Calculated properties

TiCu2Co2 in #139 by PBEsol => density of states within about 0.2 eV of the Fermi level 0.893 states/eV per atom, spin polarisation near the Fermi level -39.22 %, largest spin moment on one atom 1.587 μB
LaIn2Ge2 in P-3m1 by r2SCAN => states at the Fermi level per eV per atom of its element (La 5d) 0.55, states at the Fermi level per eV per atom of its element (La 4f) 0.087, states at the Fermi level per eV per atom of its element (In 5s) 0.18, states at the Fermi level per eV per atom of its element (In 5p) 0.17, states at the Fermi level per eV per atom of its element (Ge 4s) 0.040, states at the Fermi level per eV per atom of its element (Ge 4p) 0.18
LaOs2B2 in #180 by r2SCAN+rVV10 => shear modulus 40 GPa, Young's modulus 112 GPa
WSe2 in R3m, carriers: holes by PBEsol, with HSE06's band energies => acoustic phonons' share of the holes' resistance, to the nearest 5% 60 %, holes' density-of-states mass on HSE06's bands 0.69 mₑ
AlAs, Br migration by the interstitial mechanism, zinc-blende, charge -1 by RPA+ on HSE06's orbitals (remark: not checked against measurements) => migration barrier (in all three dimensions) 0.72 eV
CaMg2P2O8 in #147 by PET-MAD-S 1.6 (machine-learned potential) => lowest optical phonon at the zone centre (negative if imaginary) 91.06 cm⁻¹, mean lattice thermal conductivity at 300 K 2.671 W/(m K), lattice thermal conductivity across the c axis at 300 K 2.849 W/(m K), lattice thermal conductivity along the c axis at 300 K 2.317 W/(m K), mean lattice thermal conductivity at 300 K with a single isotope of each element 2.679 W/(m K)
Cs2PbCl6 in Fm-3m by r2SCAN+rVV10 => rms displacement along one axis at 298 K (Cs) 0.163 Å, rms displacement along one axis at 298 K (Pb) 0.133 Å, rms displacement along one axis at 298 K (Cl) 0.164 Å
Zn5Te4Se in #156 by r2SCAN+rVV10 => energy above hull 23 meV/atom, cohesive energy 2.68 eV/atom, density 5.64 g/cm³, formation energy with spin-orbit coupling -0.562 eV/atom
rock-salt YSb, electrons by HSE06+SOC => Seebeck coefficient at 300 K (doping 1e+18 per cm³) -9 μV/K, Seebeck coefficient at 300 K (doping 1e+19 per cm³) -9 μV/K, Seebeck coefficient at 300 K (doping 1e+20 per cm³) -9 μV/K, Seebeck coefficient at 300 K (doping 1e+21 per cm³) -10 μV/K
CoNiV2Sb4 in #149 by PBEsol (remark: doubtful: it relaxed to a cell whose proportions differ from the given one's by over 8%) => energy of formation -0.09 eV/atom
Cd2SeS in #156, chromium-on-cadmium substitution (Cr_Cd), on the 1b lattice site, (x, y, z) = (1/3, 2/3, 0.48) by r2SCAN+rVV10 with HSE06 band edges => zero phonon line (hole capture at charge 0) 0.92 eV, relaxation energy (hole capture at charge 0) 0.30 eV, mean phonon energy (hole capture at charge 0) 23 meV, lower bound on the Huang Rhys factor (hole capture at charge 0) 12.9, classical barrier to nonradiative capture (hole capture at charge 0) 0.32 eV, emission peak if radiative (hole capture at charge 0) 0.62 eV
perovskite HoScO3 by r2SCAN => rms displacement along one axis at 0 K (Ho) 0.032 Å, rms displacement along one axis at 0 K (Sc) 0.039 Å, rms displacement along one axis at 0 K (O) 0.056 Å
SrIn(PO4)2 in #12 by r2SCAN => resistivity times mean free path along worst axis 224 ×10⁻¹⁶ Ω m², spin polarisation of current -100 %
Sr2CuAu3As4 in #115 by HSE06 => calculated band gap 0.00 eV
Zn5S3Te2 in #5, +3% strain applied along the [010] axis by Stillinger-Weber (force field) => lowest optical phonon at the zone centre (negative if imaginary) 103.9 cm⁻¹
Cs2Ni2PtSe4 in #69 by r2SCAN+rVV10 => distance to the next valence band 0.15 eV
K2PtAs2 in #63 by r2SCAN => lowest optical phonon at the zone centre (negative if imaginary) 22.69 cm⁻¹
Ca2Ti3O8 in #12 by a hybrid's calculation of manganese's light (HSE06 ΔSCF on r2SCAN+U's structure, scaled to measurement) => energy of Mn²⁺'s emission 1.799 eV
VPt3 in Pm-3m, -1% uniaxial strain along [111] by LAK => volume 15.3 Å³/atom; vs experimental value: unstrained VPt3 (Pm-3m): volume = 14.59 Å³/atom (diffraction)
CuGaSn in #166 by r2SCAN => resistivity times mean free path along worst axis 10.1 ×10⁻¹⁶ Ω m²
LiTlZnS2 in #119 by r2SCAN+SOC => valence spin splitting 0.00 meV, conduction spin splitting 310 meV, conduction spin splitting coefficient α 0.94 eV Å
Sr2Ag3Sn2 in #12 by r2SCAN => interband ε2 (3 eV) 8.1, interband ε2 (5 eV) 5.3
CoRh3Sb4S4 in R3, on the lattice of CoRh3As4S4 by evGW@r2SCAN => calculated band gap 1.22 eV
BaGe2As2 in #105 by HSE06 => calculated band gap 0.71 eV
Ba2GeSe4 in #11, electrons by HSE06+SOC => highest power factor over relaxation time (300 K) 5.7 ×10¹⁰ W/(m K² s), highest power factor over relaxation time (600 K) 13 ×10¹⁰ W/(m K² s), highest power factor over relaxation time (900 K) 19 ×10¹⁰ W/(m K² s)
cotunnite HfO2, fluorine-on-oxygen substitution (F_O), Wyck. 4c, x/a = 0.48, y/b = 0.25, z/c = 0.84 by DD-RSH-CAM => transition level above valence band (+1/0) 5.65 eV, transition level below conduction band (+1/0) 0.02 eV
Rb2Y2HfS6 in C2/m by r2SCAN+rVV10 => energy above hull 0.0 meV/atom, cohesive energy 5.32 eV/atom, density 3.91 g/cm³, formation energy with spin-orbit coupling -2.091 eV/atom
Mg2VSbO6 in #146 by r2SCAN => sizes of spin moments (with spin-orbit coupling, V) 1.51 μB
Ag3AuSeS in I213, Er on Ag's site, site 12b at 0.86 0 0.25, in the growth that favours it most by r2SCAN with HSE06 band edges (remark: further charges may be stable) => formation energy with Fermi level at valence band top (charge +2) 0.51 eV, formation energy with Fermi level at valence band top (charge +1) 1.48 eV, formation energy with Fermi level at valence band top (charge 0) 2.48 eV
MoN in #194, +1.6% strain applied along the [1-100] axis by r2SCAN => calculated band gap 0.00 eV; vs experimental value: unstrained MoN (phase not stated): band gap = 0 eV (a metal, no gap)
Ba8BiSb3I4 in #166 by r2SCAN+rVV10 => field gradient Vzz (Bi) 11.8 ×10²¹ V/m², field gradient's asymmetry (Bi) 0.00, quadrupole coupling size (Bi) 120 MHz, highest NQR line (Bi) 20.0 MHz, field gradient Vzz (Sb) 5.16 ×10²¹ V/m², field gradient's asymmetry (Sb) 0.06
Y3AgAu2In3 in #189 by r2SCAN => elastic constant (C11) 144 GPa, elastic constant (C12) 49.4 GPa, elastic constant (C13) 79.0 GPa, elastic constant (C33) 93.0 GPa, elastic constant (C44) 61.9 GPa